DFT results

When Zn3Ca5 (space group I4/mcm, No. 140) is calculated with r²SCAN, the magnetic moment is 0.1 μB per atom.
We ran r²SCAN on a neutral Zn vacancy in ZrMoZn4 (space group F-43m) (24-atom cell) and found that its density of states within about 0.4 eV of the Fermi level is 0.627 states/eV per atom.
We ran HSE06 on LiNbO3-type ZnSnO3 (space group R3c) and found that its calculated smallest direct gap is 3.200 eV. Measurements on it find a band gap of 3.4 eV.
When electrons in RbZn2BO3Cl2 (space group R32, No. 155) is calculated with HSE06 with spin–orbit coupling, the highest power factor over relaxation time (300 K) is 2.9 ×10¹⁰ W/(m K² s), the highest power factor over relaxation time (600 K) is 8.0 ×10¹⁰ W/(m K² s) and the highest power factor over relaxation time (900 K) is 14 ×10¹⁰ W/(m K² s).
When the point defect P(Si) (site 1 of 4) in ordered Ge0.75Si0.25 (space group P3m1, No. 156) (1 in 12) is calculated with r²SCAN (remark: doubtful), the net spin moment of the cell is 0.250 μB and the largest spin moment on one atom is 0.023 μB.
We ran r²SCAN on Ca2PdNbO6 (space group P21/m) (at 600 K) and found that its lattice thermal conductivity (a) is 2.8 W/(m K), its lattice thermal conductivity (b) is 3.2 W/(m K) and its lattice thermal conductivity (c) is 2.5 W/(m K).
When holes in Zn3Ba4F14 (space group P-62m, No. 189) is calculated with HSE06 with spin–orbit coupling (remark: The holes are so heavy that they may hop rather than move in bands, which the calculation assumes), the Seebeck coefficient at 300 K (doping 1e+18 per cm³) is 887 μV/K, the Seebeck coefficient at 300 K (doping 1e+19 per cm³) is 689 μV/K, the Seebeck coefficient at 300 K (doping 1e+20 per cm³) is 492 μV/K and the Seebeck coefficient at 300 K (doping 1e+21 per cm³) is 300 μV/K.
We ran BLYP on Li6PO5Br (space group F-43m) (on the lattice of Li6PO5Cl) and found that its mean electronic relative permittivity is 2.799, its long-wavelength refractive index (mean over directions) is 1.673 and its birefringence (extraordinary less ordinary index) is 0.000.
When Sn4GaMg3 (space group Pmmm, No. 47) is calculated with r²SCAN (remark: metallic, and in good metals electrons carry most of the heat), the bulk over shear modulus is 5.89, the longitudinal sound speed is 3.38 km/s, the transverse sound speed is 1.26 km/s, the mean sound speed is 1.43 km/s, the Debye temperature is 149 K and the minimum lattice thermal conductivity is 0.40 W/(m K).
We ran r²SCAN on CaY(BO3)2 (space group R-3) and found that its magnetisation is 0.095 T and its spin polarisation at Fermi level is -100 %.
We ran r²SCAN+rVV10 with HSE06 band edges on the point defect v(S) in SnAu2K2S4 (space group P-1, No. 2) (site 2i at 0.21 0.5 0.26, in the growth that favours it most) (remark: further charges may be stable) and found that its formation energy with Fermi level in mid gap is 1.07 eV.
When In2Se3 (space group Cc, No. 9) is calculated with HSE06 with spin–orbit coupling, the undoped conductivity over relaxation time (best conducting, 900 K) is 0.00087 ×10¹⁸ per Ω m s, the undoped conductivity over relaxation time (second, 900 K) is 0.00067 ×10¹⁸ per Ω m s and the undoped conductivity over relaxation time (third, 900 K) is 0.00064 ×10¹⁸ per Ω m s.
We ran PBEsol on anhydrite (CaSO4) (space group Cmcm, No. 63) (-1.6% uniaxial strain along [100]) and found that its lowest optical phonon at the zone centre (negative if imaginary) is 61.72 cm⁻¹, its mean lattice thermal conductivity at 300 K is 5.143 W/(m K) and its mean lattice thermal conductivity at 300 K with a single isotope of each element is 5.180 W/(m K). When unstrained CaSO4 (anhydrite, Cmcm) is measured, the thermal conductivity is 4.8 W/(m K) (approximate value for the rock-forming mineral).
We ran r²SCAN on Y6Zn5Sn (space group Cmmm) and found that its electrons per atom (filled shells, Sn 5p) is 3.3 and its band centre from the Fermi level (filled shells, Sn 5p) is -2.33 eV.
We ran vdW-DF-C09 on NbYO4 (space group C2/m, No. 12) and found that its volume is 15 Å³ per atom. Experiment gives NbYO4 (C2/c) a volume of 12.36 Å³/atom (diffraction).
We ran PET-MAD-S 1.6 (machine-learned potential) on SiO2 (space group Pna21, No. 33) (remark: without LO-TO splitting) and found that its highest zone-center phonon is 1157 cm⁻¹. As measured, SiO2 (rutile (stishovite), P42/mnm) has a highest zone-centre phonon of 967 cm⁻¹ (Raman scattering).
We ran DD-PBE0 on Nb2SnO6 (space group C2/c, No. 15) and found that its calculated smallest direct gap is 2.819 eV.
When NiZrP2 (space group P4/nmm, No. 129) is calculated with r²SCAN, the resistivity times mean free path along worst axis is 61.6 ×10⁻¹⁶ Ω m².
We ran r²SCAN on Zr2Sc (space group Cmcm, No. 63) and found that its London penetration depth without defects in r2SCAN, with any correction for spin-orbit coupling is 76 nm, its coherence length without defects in r2SCAN, with any correction for spin-orbit coupling is 656 nm, its product of λ and the phonons' mean square energy in r2SCAN, with any correction for spin-orbit coupling is 137 meV² and its logarithmic mean energy of the phonons that couple in r2SCAN, with any correction for spin-orbit coupling is 16.3 meV.
When In2Zn9Y (space group R-3m, No. 166) is calculated with r²SCAN, the states at the Fermi level is 0.30 per eV per atom.
When Ti3Sr2BaO9 (space group P4/mmm, No. 123) is calculated with PBEsol, the formation energy is -3.2 eV per atom.
When Zn3Sn3Se5Te (space group P3m1, No. 156) is calculated with LDA (remark: doubtful: it includes the strain energy of another functional's geometry), the formation energy is -0.4 eV per atom.
When Pb2ScLiO6 (space group R3, No. 146) is calculated with HSE06 (remark: doubtful: it includes the strain energy of another functional's geometry), the formation energy is -1.7 eV per atom.
When the point defect N(O) in rutile SnO2 is calculated with r²SCAN, the metastable transition level above valence band (+3/+2) is -0.14 eV, the metastable transition level above valence band (+2/+1) is -0.22 eV and the metastable transition level above valence band (+1/0) is -0.42 eV.